Simulation summary

* Ca8AsP3I4 in R-3m, C on As's site: r²SCAN+rVV10 with HSE06 band edges unpaired electrons (charge +1) 2, unpaired electrons (charge 0) 1, unpaired electrons (charge -1) 0.00
* NbMnAs (niobium manganese arsenide) in P-62m, no. 189: LDA (remark: not the ground state; doubtful: it relaxed to a cell whose proportions differ from the given one's by over 8%) elastic constant C13 205.6 GPa, elastic constant C33 324.5 GPa, elastic constant C44 107.5 GPa, largest spin moment on one atom 0.417 μB, magnetocrystalline anisotropy (positive for an easy axis) -0.009 meV/atom, magnetocrystalline anisotropy per volume (positive for an easy axis) -0.110 MJ/m³
* SrPdTe (strontium palladium telluride) in I41md, no. 109: r²SCAN+rVV10 energy above hull 104 meV/atom, cohesive energy 4.22 eV/atom, density 6.65 g/cm³, formation energy with spin-orbit coupling -1.246 eV/atom
* Sr2Pd3Cu intermetallic in R-3m, no. 166: r²SCAN nearest neighbours (Pd–Cu) 2.69 Å, nearest neighbours (Sr–Pd) 3.12 Å
* paramontroseite vanadium dioxide in Pnma, no. 62, (010) biaxial strain, ε_∥ = +2.4%, ε_⊥ = 0: PBEsol+U net magnetic moment 0.33 μB per atom
* GdRh3B2 (gadolinium rhodium boride) in P6/mmm, no. 191: r²SCAN volume 13.2 Å³ per atom [observed: volume = 13.11 Å³/atom (diffraction)]
* Mg2V2O7 in C2/c: r²SCAN bulk over shear modulus 1.69, longitudinal sound speed 5.97 km/s, transverse sound speed 3.43 km/s, mean sound speed 3.81 km/s, Debye temperature 479 K, minimum lattice thermal conductivity 1.3 W/(m K)
* KZrF5·H2O in P21/c, no. 14: r²SCAN with spin–orbit coupling valence spin splitting 0.00 meV, valence spin splitting coefficient α 0.00 eV Å, conduction spin splitting 0.00 meV, conduction spin splitting coefficient α 0.00 eV Å